O2 Rh1 [No. 205]; DFT-r2SCAN; net magnetic moment 0.3 μB per atom
Na3 Ta1 Te4 [No. 215]; r2SCAN+rVV10; volume 52 Å³ per atom
Au1 Ge1 La1 [No. 186], +0.75% (0001) biaxial strain; DFT-PBE; volume 24 Å³ per atom [experiment: unstrained Au1 Ge1 La1 (P63mc): volume = 23.45 Å³/atom (diffraction)]
Co4 Ga1 Mn2 P1 [No. 166]; DFT-r2SCAN; volume 11 Å³ per atom
Ge2 Mo1 Si4 W2 [No. 44], (0 1 0) slab, thickness t = 19.6 Å; DFT-r2SCAN; density of states within about 0.2 eV of the Fermi level 0.381 states/eV per atom
Nb1 O3 Rb1 [No. 160]; r2SCAN+rVV10; net magnetic moment 0.0 μB per atom
Co1 U1 [No. 51]; DFT-r2SCAN; formation energy -0.1 eV per atom
O1 Zn1 [No. 216], +2.4% (001) biaxial strain; DFT-PBEsol; energy relative to the unstrained cell 3.795 meV/atom; mean in-plane stress, positive in tension 2.133 GPa
Ga1 Li1 O2 [No. 26]; DFT-r2SCAN; shear modulus 50 GPa; Young's modulus 130 GPa
Na2PdF [R-3m]; DFT-r2SCAN; volume 15 Å³ per atom
rock-salt RbF [Fm-3m]; DFT-PBE; volume 24 Å³ per atom [experiment: volume = 22.43 Å³/atom (diffraction)]
Br3 I1 Pd2 [No. 9]; HSE06+D3; calculated least direct gap 1.91 eV; density 6.12 g/cm³; energy above competing phases 4 meV/atom
CsCl-type LaZn; DFT-PBEsol; volume 25 Å³ per atom [experiment: volume = 26.37 Å³/atom (diffraction)]
Co1 Li1 N1 [No. 51]; DFT-r2SCAN; magnetisation 0.00 T; size of the spin polarisation at Fermi level 0.0 %; lead of parallel spins over the best other order -238.8 meV per magnetic atom
As1 In2 P1 [No. 160], (11-20) slab, thickness t = 6.3 Å; PBEsol+D3 (remark: doubtful: it includes the strain energy of another functional's geometry); surface energy 0.8 J/m²
Cu4 Ni1 O5 [No. 12]; DFT-r2SCAN; formation energy -0.7 eV per atom